In the lab, WNiO4 (P2/c) shows a smallest direct gap of 3.0 eV (nanostructure, UV-Vis-NIR absorbance). wolframite WNiO₄ was studied in r2SCANh, where its calculated min. direct gap equals 3.67 eV.
Within hybrid DFT (HSE06), V on Al's site in θ-Al2O3 (space group C2/m) (site 4i at 0.34 0 0.18) is found to have a double donor level (+2/+1) above Ev of 0.32 eV, a double donor level (+2/+1) below Ec of 6.26 eV, a donor level (+1/0) above Ev of 2.04 eV, a donor ionization energy (+1/0) of 4.54 eV, an acceptor ionization energy (0/−1) of 4.64 eV and an acceptor level (0/−1) below Ec of 1.94 eV.
Within r2SCAN+rVV10, the 189Os nuclear gamma resonance (NGR) spectrum of triclinic OsAgOCl₄ (space group P1̄) is found to have a mean isomer shift δ (vs. ¹⁸⁹Ir source) of 0.26 mm/s.
orthorhombic B₃P₂Sb (space group Imm2) (at 6 GPa) was studied in MS-B86bl, where its calculated energy gap equals 0.64 eV.
CaVBr4 (space group C2/m) was studied in r2SCAN+U+rVV10, where its main component Vzz of the EFG tensor at Ca equals 0.99 ×10²¹ V/m², its asymmetry parameter of the electric field gradient at Ca equals 0.81, its Ca quadrupolar coupling constant CQ (absolute value) equals 0.972 MHz, its frequency of the uppermost Ca NQR line equals 0.194 MHz, its main component Vzz of the EFG tensor at V equals -0.81 ×10²¹ V/m² and its asymmetry parameter of the electric field gradient at V equals 0.69.
Within DFT (r2SCAN), amorphous In62Ge18Sn13Zn7 oxide (remark: a learned potential made the glass) is found to have a total dielectric constant (electronic + ionic) of 14.870.
monoclinic Pt₂PdLa₄ (space group C2/m) was studied in DFT (r2SCAN), where its enthalpy of formation equals -0.94 eV atom⁻¹.
monoclinic Cu₅Ir (space group C2/m) was studied in DFT (r2SCAN), where its bandgap calculated with spin–orbit coupling (SOC) equals 0.00 eV.
CrFeRuGe (space group F-43m) was studied in DFT (r2SCAN), where its perceptual lightness L* equals 80, its CIE a* equals 1, its CIELAB b* (+ yellow, − blue) equals 1 and its chroma C* equals 1.
triclinic C₄H₃BrO₄ (space group P1̄) was studied in r2SCAN+rVV10, where its energy above the convex hull equals 200 meV/atom, its cohesion energy equals 4.89 eV atom⁻¹ and its ρ_calc equals 2.36 g cm⁻³.
Mg2LaTaO6 (space group R-3) (at 10 GPa) was studied in hybrid DFT (HSE06), where its E_onset (α = 10 μm⁻¹) equals 6.189 eV, its reflectance R at λ = 589 nm equals 10.53 %, its refractive index at 589 nm equals 1.961, its imaginary refractive index (589 nm) equals 0.000, its refractive index at 193 nm equals 3.085 and its imaginary refractive index (193 nm) equals 0.581.
CaYSeS (space group R3m) was studied in DFT (r2SCAN), where its lowest zone-center optical phonon frequency (negative if imaginary) equals 154.6 1/cm.